Simulation summary

Experimentally, NiGa (Pm-3m) has a volume of 12.02 Å³/atom (diffraction). DFT (PBEsol) predicts that β-NiGa has a volume of 11.9 Å³ per atom.
r²SCAN+rVV10 predicts that CdZnP2S6 in R3, no. 146 has a mean electron effective mass of 0.33 electron masses.